Simulation summary

When the (311) surface of PtAg3 (Pm-3m) (3.6 Å film) is calculated with HSE06 (remark: doubtful), the work function is 4.28 eV. When hexagonal BeLiSb (P6₃mc, no. 186) is calculated with r2SCAN+rVV10, the volume is 16.8 Å³/atom. Experimentally, it has a volume of 16.78 Å³/atom (diffraction). When As at an interstitial site (Asᵢ) in B-ditantalum pentoxide is calculated with HSE06 (remark: further charges may be stable), the transition level above valence band (+5/+3) is 2.72 eV, the transition level below conduction band (+5/+3) is 1.98 eV, the transition level above valence band (+3/-1) is 3.67 eV and the transition level below conduction band (+3/-1) is 1.03 eV. When monoclinic Ni₄AgPt₃ (P2/m, no. 10) is calculated with PBEsol+DMFT, the largest lasting moment of a d shell in the paramagnet is 0.591 μB, the largest instantaneous moment of a d shell is 1.055 μB and the mass enhancement of the quasiparticles is 2.344. When monoclinic Sc₆GeSb₂Te₃ (C2/m, no. 12) is calculated with r2SCAN, the states at Fermi level with spin-orbit coupling is 0.42 per eV per atom. When rhombohedral AlNi₈La₃ (R3m, no. 160) is calculated with r2SCAN, the field gradient Vzz (Al) is -0.67 ×10²¹ V/m², the field gradient's asymmetry (Al) is 0.00, the quadrupole coupling size (Al) is 2.36 MHz and the highest NQR line (Al) is 0.707 MHz. When the 121Sb Mössbauer parameters of orthorhombic Ba₅Sb₄ (Cmce, no. 64) is calculated with r2SCAN+rVV10, the mean isomer shift against InSb is 0.87 mm/s. We ran r2SCAN on cubic Ni₇Sc (Fm-3m, no. 225) and found that its elastic constant (C11) is 243 GPa, its elastic constant (C12) is 149 GPa and its elastic constant (C44) is 113 GPa. We ran r2SCAN on Co₁₆Ta₆Si₇ G phase (remark: the magnetic order is undecided) and found that its largest atomic moment is 1.11 μB, its magnetisation is 0.00 T, its size of the spin polarisation at Fermi level is 0.00 % and its lead of parallel spins over the best other order is -9 meV per magnetic atom. We ran r2SCAN on orthorhombic ZrHf₂Sc (Imm2, no. 44) and found that its unscreened plasma energy of free electrons is 3.12 eV, its least unscreened plasma energy over polarisations is 2.57 eV, its lowest plasmon is 7.86 eV, its sunlight absorbed by an opaque piece is 42 %, its daylight through a 10 nm film is 18 % and its width of hyperbolic range is 0.00 eV. When C at the Al position complexed with C at the O position (C_Al–C_O) in sapphire (aluminum(III) oxide) is calculated with HSE06 (remark: the host may rearrange around C_Al–C_O(+7); C_Al–C_O(+7) may not be converged; C_Al–C_O(+5) may not be converged; the host may rearrange around C_Al–C_O(+5); a level of C_Al–C_O may be missing), the transition level above valence band (+7/+5) is 0.03 eV and the transition level below conduction band (+7/+5) is 8.07 eV. We ran r2SCAN on orthorhombic Ru₃VTa₂ (Cmmm, no. 65) and found that its plasma frequency is 4.48 eV, its rms Fermi velocity is 3.68 ×10⁵ m/s, its resistivity times mean free path is 9.79 ×10⁻¹⁶ Ω m², its lowest plasma frequency is 2.63 eV, its highest plasma frequency is 5.27 eV and its resistivity times mean free path along best axis is 6.88 ×10⁻¹⁶ Ω m².